Calculated properties

Q: What does PBEsol give for Y<sub>3</sub>GaN<sub>4</sub> (#115)?
A: The lowest optical phonon at the zone centre (negative if imaginary) is 89.54 cm⁻¹, the mean linear thermal expansion coefficient at 300 K is 3.426 10⁻⁶/K, the mean Grüneisen parameter at 300 K is 0.608, the heat capacity at constant pressure at 300 K is 160.08 J/(mol K) and the entropy at 298.15 K is 174.00 J/(mol K).

Q: What does PET-OMAD-S (machine-learned potential) give for Fe (#225)?
A: The mean linear thermal expansion coefficient at 300 K is 11.12 10⁻⁶/K, the mean Grüneisen parameter at 300 K is 2.622, the heat capacity at constant pressure at 300 K is 23.28 J/(mol K) and the entropy at 298.15 K is 25.01 J/(mol K).
Measurements on Fe (Im-3m) find a linear thermal expansion coefficient of 11.8 10⁻⁶/K (298 K, CRC Handbook value) and a standard entropy of 27.15 J/(mol K) (298 K, heat capacity). Measurements on Fe (bcc, Im-3m) find a Grüneisen parameter of 1.6. Measurements on Fe (phase not stated) find a heat capacity of 25.1 J/(mol K) (average specific heat).

Q: What does PET-OMAD, harmonic (on a structure that the potential relaxed and DFT didn't) give for Tl<sub>2</sub>BaSe<sub>4</sub> (#97) (element: Ba)?
A: The ratio of the lowest phonon gap's upper edge to its lower (1 if there is no gap) by a learned potential is 1.19, the zero-point energy by a learned potential is 18.8 meV per atom, the vibrational entropy at 298 K by a learned potential is 333.2 J/(mol K), the harmonic heat capacity at 298 K by a learned potential is 170.1 J/(mol K), the mean frequency of Ba's vibrations by a learned potential is 73 cm⁻¹ and the root-mean-square displacement of Ba along one axis at 298 K by a learned potential is 0.134 Å.

Task: estimate the PBEsol+DMFT at 600 K result for LiV<sub>2</sub>O<sub>4</sub> (#227) (double counting: following, kelvin: 600).
Answer: magnetic ions' share of the states at the poorer edge of the gap by DMFT, taken as 0 if there is no gap or a wide band sets it 0.0 % and electronic heat capacity coefficient by DMFT 186.9 mJ/(mol K²)
Experiment gives LiV2O4 (spinel, Fd-3m) a Sommerfeld coefficient of 420 mJ/(mol K²).

Q: What does PBEsol give for FeSi-type OsSi (P213)?
A: The lowest optical phonon at the zone centre (negative if imaginary) is 119.0 cm⁻¹, the mean linear thermal expansion coefficient at 300 K is 4.367 10⁻⁶/K, the mean Grüneisen parameter at 300 K is 1.149, the heat capacity at constant pressure at 300 K is 43.28 J/(mol K) and the entropy at 298.15 K is 50.60 J/(mol K).

Task: estimate the PET-MAD, by thermodynamic integration result for RbCaF3 (Pm-3m).
Answer: melting point by a universal potential 1323 K, heat of fusion by a universal potential 82.5 kJ/mol and change of volume on melting by a universal potential 18.8 %
As measured, it has a melting point of 1383 K.

Q: What does r2SCAN with the coupling to phonons give for YB<sub>2</sub>C<sub>2</sub> (#127)?
A: The Sommerfeld coefficient γ in r2SCAN is 3.17 mJ/(mol K²).
Experiment gives it a Sommerfeld coefficient of 3.15 mJ/(mol K²) (below 1.6 K, by heat capacity, on a textured polycrystal).

Task: estimate the PBEsol result for Ca<sub>2</sub>PI (#166).
Answer: mean linear thermal expansion coefficient at 300 K 18.49 10⁻⁶/K, mean Grüneisen parameter at 300 K 1.480, heat capacity at constant pressure at 300 K 96.56 J/(mol K) and entropy at 298.15 K 144.72 J/(mol K)

Task: estimate the PET-MAD, anharmonic (SCPH), at 300 K, on a structure that the potential relaxed and DFT didn't result for Y2Ti3O9 (Cc) (temperature: 300).
Answer: volume at 300 K by SCPH in a learned potential 12.08 Å³ per atom and vibrational entropy at 300 K by SCPH in a learned potential 255 J/(mol K)

Q: What does PET-OMAD, quasi-harmonic to first order, at constant pressure (on a structure that the potential relaxed and DFT didn't) give for ZrOsSb (#216)?
A: The heat capacity at constant pressure at 300 K by a learned potential is 73.2 J/(mol K).

Q: What does PBEsol give for NiAl (#187)?
A: The entropy at 298.15 K is 50.80 J/(mol K).
As measured, NiAl (cubic, Pm-3m) has a standard entropy of 54.1 J/(mol K) (298 K).

Task: estimate the a learned potential, harmonic, at constant volume, on a structure that the potential relaxed and DFT didn't result for YCuS2 (P21/c).
Answer: harmonic heat capacity at 298 K by a learned potential 91.6 J/(mol K)

Q: What does PET-OMAD-S (machine-learned potential) give for AlB2-type VB<sub>2</sub> (P = 15 GPa)?
A: The entropy at 298.15 K is 28.716 J/(mol K).
In experiments on VB2 (P6/mmm) at ambient pressure, the standard entropy is 7.2 cal/(mol K) (298 K).

Q: What does PBEsol, harmonic give for GaF<sub>3</sub> (#167)?
A: The vibrational entropy at 298 K by PBEsol is 87.6 J/(mol K), the lowest phonon among the waves that double the cell (negative if imaginary) by PBEsol is 78 cm⁻¹, the highest phonon at Γ without the LO shift by PBEsol is 639 cm⁻¹, the mean phonon frequency by PBEsol is 300 cm⁻¹, the zero-point energy by PBEsol is 55.8 meV per atom and the ratio of the lowest phonon gap's upper edge to its lower (1 if there is no gap) by PBEsol is 1.
As measured, it has a standard entropy of 96 J/(mol K) (298.15 K).

Task: estimate the PBEsol, harmonic, at constant volume result for TaAu<sub>2</sub> (#139) (element: Au).
Answer: harmonic heat capacity at 298 K by PBEsol 72.9 J/(mol K)

Q: What does a learned potential, harmonic, at constant volume, on a structure that the potential relaxed and DFT didn't give for Sr<sub>4</sub>IrPt<sub>3</sub> (#194)?
A: The harmonic heat capacity at 298 K by a learned potential is 195.2 J/(mol K).

Q: What does PET-OMat, quasi-harmonic to first order, at constant pressure, on a structure that the potential relaxed and DFT didn't give for LiMn<sub>2</sub>FeO<sub>6</sub> (#146)?
A: The heat capacity at constant pressure at 300 K by a learned potential is 189 J/(mol K).

Q: What does PBEsol, harmonic give for HgTl3Bi (I4mm)?
A: The ratio of the lowest phonon gap's upper edge to its lower (1 if there is no gap) by PBEsol is 1, the zero-point energy by PBEsol is 8.7 meV per atom and the vibrational entropy at 298 K by PBEsol is 322.5 J/(mol K).

Q: What does PBEsol give for rock-salt BaTe (Fm-3m)?
A: The mean linear thermal expansion coefficient at 300 K is 14.80 10⁻⁶/K, the mean Grüneisen parameter at 300 K is 1.466, the heat capacity at constant pressure at 300 K is 50.18 J/(mol K) and the entropy at 298.15 K is 100.22 J/(mol K).
Experimentally, it has a standard entropy of 99.6 J/(mol K) (298 K).

Q: What does PBEsol, quasi-harmonic to first order, at constant pressure give for AuCu3-type LaSn<sub>3</sub>?
A: The heat capacity at constant pressure at 300 K by PBEsol is 103.2 J/(mol K).

Q: What does a learned potential, harmonic, on a structure that the potential relaxed and DFT didn't give for Cs<sub>2</sub>B<sub>4</sub>O<sub>7</sub> (#43)?
A: The ratio of the lowest phonon gap's upper edge to its lower (1 if there is no gap) by a learned potential is 1.07, the zero-point energy by a learned potential is 110.7 meV per atom and the vibrational entropy at 298 K by a learned potential is 233 J/(mol K).

Q: What does a learned potential, harmonic, at constant volume, on a structure that the potential relaxed and DFT didn't give for Nb<sub>3</sub>AsTe<sub>3</sub> (#176) (element: Te)?
A: The harmonic heat capacity at 298 K by a learned potential is 164.5 J/(mol K).

Task: estimate the PBEsol result for rhombohedral Bi (#166) (P = 1 GPa).
Answer: lowest optical phonon at the zone centre (negative if imaginary) 63.29 cm⁻¹, mean linear thermal expansion coefficient at 300 K 8.042 10⁻⁶/K, mean Grüneisen parameter at 300 K 0.861, heat capacity at constant pressure at 300 K 24.99 J/(mol K) and entropy at 298.15 K 55.18 J/(mol K)
In experiments on Bi (R-3m) at ambient pressure, the linear thermal expansion coefficient is 13.3 10⁻⁶/K, the Grüneisen parameter is 1.1 and the heat capacity is 25.4 J/(mol K) (291 K). In experiments on Bi (rhomb, R-3m) at ambient pressure, the standard entropy is 56.74 J/(mol K) (298 K).

Task: estimate the PET-OMAD, anharmonic (SCPH), at 300 K (on a structure that the potential relaxed and DFT didn't) result for KSn<sub>3</sub>SbTe<sub>5</sub> (#8) (temperature: 300).
Answer: volume at 300 K by SCPH in a learned potential 32.82 Å³ per atom and vibrational entropy at 300 K by SCPH in a learned potential 504 J/(mol K)